First-principles data

- RuNiSi2 in P4/mmm, No. 123: DFT (PBEsol) calculated E_g 0.00 eV
- Cs2LiYBi2 in P-4m2, No. 115: HSE06 with spin-orbit coupling calculated E_g 1.48 eV
- rocksalt calcium selenide: revPBE+D3(BJ) calculated E_g 2.09 eV [lab value: band gap 3.85 eV (NaCl structure, 2 K, indirect, X-Gamma)]
- NaInSe2 in R-3m, No. 166, -3.6% biaxial strain in the (0001) plane, other dimensions held: DFT (PBE) calculated E_g 0.95 eV
- ReOsB4 in P-6m2, No. 187: DFT (PBE) calculated E_g 0.00 eV
- alpha-magnesium hydride in P4_2/mnm, No. 136, +4.5% shear strain between [001] and [100]: HSE06@PBE calculated E_g 4.71 eV
- Au5Pd in R32, No. 155: r2SCAN+D3(BJ)-ATM+SOC calculated E_g 0.00 eV
- hexagonal strontium nickelate: r2SCAN+U calculated E_g 1.75 eV
- fluorite MgF2 in Fm-3m: GW (G0W0 from PBE) calculated E_g 10.11 eV [lab value: MgF2 (P42/mnm): band gap 12.4 eV (reflectance)]
- NaBi(CO3)2 in R-3, No. 148: DD-r2SCANH with spin-orbit coupling calculated E_g 5.77 eV
- Co3CrO8H4 in R3, No. 146: HSE06 hybrid DFT calculated E_g 2.80 eV
- Cd4S2SeTe in Pmm2, No. 25, at 1.5 GPa: DFT-LDA calculated E_g 0.00 eV
- RbZn4P3 in P4/mmm, No. 123: r2SCANh calculated E_g 1.00 eV
- Sr4As2BrCl in P2/m, No. 10: HSE06 hybrid DFT calculated E_g 2.01 eV
- Pt2Al3 in P-3m1, No. 164, at 5 GPa: r2SCAN meta-GGA calculated E_g 0.00 eV
- Ge3Si3N8 in R3, No. 146, +1.2% biaxial strain in the (10-10) plane: HSE06@PBE calculated E_g 4.04 eV
- Zr3Tc2OsSn3 in P-62m, No. 189: r2SCAN meta-GGA calculated E_g 0.00 eV
- InScO3 in P6_3/mmc, No. 194, on the lattice of InGaO3: GW (G0W0 from PBE) calculated E_g 4.38 eV
- Cs6Te2S in Immm, No. 71: DFT (PBE) calculated E_g 1.85 eV
- CaGaGeH in P3m1: DFT (PBE) calculated E_g 0.47 eV
- wurtzite aluminum nitride in P6_3mc, No. 186, -1.5% uniaxial strain along [11-20]: GW (G0W0 from PBEsol) calculated E_g 5.88 eV [lab value: unstrained AlN (P63mc): band gap 6.23 eV (300 K)]
- zincblende strontium oxide: HSE06 hybrid DFT calculated E_g 3.85 eV [lab value: SrO (Fm-3m): band gap 5.8 eV]
- SrWSe4 in I4_1/a, No. 88: HSE06@PBE calculated E_g 1.42 eV
- RaSeS in Fmmm, No. 69: HSE06 hybrid DFT calculated E_g 2.02 eV